{"formula": "BaMg₂Ge₂", "sg": "P4/nmm, No. 129", "xc": "r2SCAN", "N(EF) [per eV per atom]": 0.25}
{"formula": "AuAsTe", "sg": "Pca21", "xc": "r2SCAN+rVV10", "ΔE_hull [meV atom⁻¹]": 33, "cohesive energy of the solid [eV per atom]": 3.15, "ρ [g/cm3]": 8.52, "E_form (SOC) [eV per atom]": -0.025}
{"formula": "In₅S₅Br", "sg": "Pmn2₁, No. 31", "xc": "r2SCAN", "volume per atom [Å^3/atom]": 24.9, "experiment": "volume = 23.90 Å³/atom (diffraction)"}
{"formula": "NiAs-type IrSn", "sg": "P6₃/mmc, No. 194", "case": "(112̄0)-oriented surface", "xc": "r2SCAN", "γ_surf [J/m²]": 1.59}